Simulation summary

Within r2SCAN+U, MgMoO4 (space group F-43m) is found to have a theoretical lowest direct bandgap of 5.05 eV. In experiments on MgMoO4 (C2/m), the band gap is 4.97 eV (single crystal, optical absorption edge).
Within hybrid DFT (HSE06), BaReO3N (space group P2_1/c) is found to have a theoretical lowest direct bandgap of 5.04 eV, a theoretical electronic band gap E_g with SOC included of 4.97 eV and a ρ of 5.85 g/cm3.
Within r2SCANh, MgAl2S4 (space group Pc) is found to have a theoretical lowest direct bandgap of 5.07 eV, a ρ of 2.20 g/cm3 and a signed distance to the hull of all other phases (positive above) of 7 meV atom⁻¹. In experiments on MgAl2S4 (Pnma), the optical gap is 4.33 eV (at 13 K, by optical absorption, on a single crystal).
LuOF (space group R-3m) was studied in hybrid DFT (HSE06), where its theoretical lowest direct bandgap equals 6.51 eV.
Within hybrid DFT (HSE06), Tl3AsSe3 (space group R3m) is found to have a theoretical lowest direct bandgap of 1.27 eV. Experimentally, Tl3AsSe3 (R3m) has a band gap of 1.3 eV.
Within r2SCAN+U, KSrMo2O6 (space group F-43m) is found to have a theoretical lowest direct bandgap of 0.96 eV.
Within hybrid DFT (HSE06), Ca3Sb2 (space group Pnma) is found to have a theoretical lowest direct bandgap of 1.34 eV.
Al2O2Se (space group Cmc2_1) was studied in hybrid DFT (HSE06), where its theoretical lowest direct bandgap equals 3.06 eV.
Within hybrid DFT (HSE06), TiGeO3 (space group R-3) is found to have a theoretical lowest direct bandgap of 2.56 eV.
RbSO2F (space group Cm) was studied in hybrid DFT (HSE06), where its theoretical lowest direct bandgap equals 5.06 eV.
Within hybrid DFT (HSE06), scheelite-type YAsO4 (space group I4_1/a) is found to have a theoretical lowest direct bandgap of 6.23 eV, a ρ of 5.43 g/cm3 and a signed distance to the hull of all other phases (positive above) of 20 meV atom⁻¹. Experiment gives YAsO4 (chernovite (zircon type), I41/amd) a density of 4.85 g/cm³.
HgU2O7 (space group R3m) was studied in hybrid DFT (HSE06), where its theoretical lowest direct bandgap equals 3.32 eV.